Calculated properties

Q: What does optB86b-vdW give for Sn3Br2Cl4 [Pnma]?
A: The mean atomic volume is 28 Å^3/atom.

Task: estimate the PET-OMat-S (machine-learned potential) result for rock-salt SnAs.
Answer: longitudinal sound velocity vl (polycrystalline) 4.213 km/s, speed of sound (shear waves, polycrystal) 2.418 km/s and ΘD (elastic) 275.9 K
When SnAs (Fm-3m) is measured, the Debye temperature is 235 K (calorimetric).

Q: What does HSE06+D3 give for Be2AsI [P-3m1]?
A: The mean atomic volume is 20 Å^3/atom.

Q: What does DFT-PBEsol give for KMgAs [P4/nmm] (remark: without LO-TO splitting)?
A: The highest phonon wavenumber at q = 0 (without LO–TO splitting) is 296 1/cm.

Task: estimate the DFT (r2SCAN) result for Ta3VC2 [P3m1].
Answer: electronic DOS in a window of about ±0.2 eV centered on the Fermi energy 0.300 states/eV per atom

Task: estimate the DFT-PBEsol result for Li3Ge [Fm-3m].
Answer: mean atomic volume 15 Å^3/atom

Q: What does DFT (r2SCAN) give for CaCuSi [P63/mmc]?
A: The unsigned degree of spin polarisation at EF is 46 % and the min(E_non-FM) − EFM is 3 meV per magnetic atom.

Task: estimate the MEAM (force field) result for Pd5Al3 [Pbam].
Answer: mean atomic volume 14 Å^3/atom

Q: What does r²SCAN+rVV10 give for NaNiAsO4 [R-3]?
A: The ΔEf is -1.6 eV per atom.

Task: estimate the PET-OMAD-S (machine-learned potential) result for La4PSe3 [Pm-3m].
Answer: speed of sound (shear waves, polycrystal) 1.851 km/s and ΘD (elastic) 206.5 K

Q: What does DFT-PBEsol give for TaRuAl2 [I-4m2]?
A: The ΘD (elastic) is 356.4 K.

Task: estimate the DFT (r2SCAN) result for CsCl-type YTl [Pm-3m].
Answer: magnetic moment 0.0 Bohr magnetons per atom